Computed values

Compound, Symmetry, Case, experimental value, Method, Remark, Computed energy gap [eV]
LiEu3O4, Pnma, -, -, HSE06, -, 0.10
CuGaOS, #14, -, -, r²SCAN, -, 0.44
O6SrTeTi, #149, -, -, r²SCAN, -, 3.09
RbDyCdBr6, P-31c, -, -, HSE06, 4f levels left out, 4.67
Fe2NbSe3, #11, -, -, r2SCAN+rVV10, -, 0.00
Cl4F2In2U, #12, -, -, HSE06, -, 3.42
Cs2PdSe2, Immm, -, -, mTASK, -, 1.55
VCoCuAl, F-43m, -, -, r²SCAN, -, 0.00
AgAu4ClI4, #24, -, -, HSEsol, -, 2.57
YbPd(CO3)2, P-1, -, -, HSE06, -, 0.91
Ca2HgOsO6, R3, -, -, HSE06, -, 1.31
BrCs2F6Na, #139, -, -, HSE06, -, 4.69
Hg2MgTe3, #36, -, -, r2SCAN+D4, -, 0.76
CuGaSe4Sn, #74, on the lattice of CuAlSnSe4, unstrained CuGaSe4Sn (tetragonal): band gap = 1.42 eV, HSE06, -, 0.74
ordered ReSe0.5S1.5, #2, -, -, vdW-DF-cx, -, 1.04
MgMoO4Zn, #74, -, -, HSE06, -, 1.55
ordered Zr0.5Ti0.5O2, #13, -, "Zr0.5Ti0.5O2 (alloy, Pbcn): band gap = 3.65 eV (diffuse reflectance at room temperature)", GW (G₀W₀@r2SCAN), -, 4.96
H6MnPa, #166, -, -, HSE06, -, 1.27
CdCrF6In, #149, -, -, PBEsol, -, 1.75
Ag2Au3Cu, #12, +1.5% uniaxial strain along [010], -, HSE12s+SOC, -, 0.00
AuIn2Sc3, #123, "(101) face, 12.7 Å film", -, r²SCAN, -, 0.00
O2SrTl2, #186, -, -, HSE06, -, 2.46
Ba4PbTe5, #139, -, -, HSE12s, -, 1.88
ordered Ga0.75Al0.25P0.5Sb0.5, #35, +4.5% uniaxial strain along [001], -, GW (G₀W₀@HSE06), -, 0.95
ordered Hg0.8Cd0.2Se0.2Te0.8, #160, on the lattice of Hg4ZnSeTe4, -, N12, -, 0.00
ordered SnMoS0.5Se3.5, #156, on the lattice of Ti2Mo2SSe7, -, rMS-RPBEl, -, 0.00
Ca5Ga2O3N2, I4/mmm, -, -, r²SCAN, -, 0.00
2H-copper aluminum dioxide, #194, +0.8% uniaxial strain along [11-20], -, HSE06, -, 3.48
stannite Ag2GeSe4Zn, -, -, -, HSE12s, -, 0.98
RbK2ZnCl5, I4/mcm, -, -, HSE06, -, 5.71
FeNi2O6Rh, #146, -, -, HSE06, -, 0.11
NiRu2Sc3, #123, -, -, HSE06, -, 0.00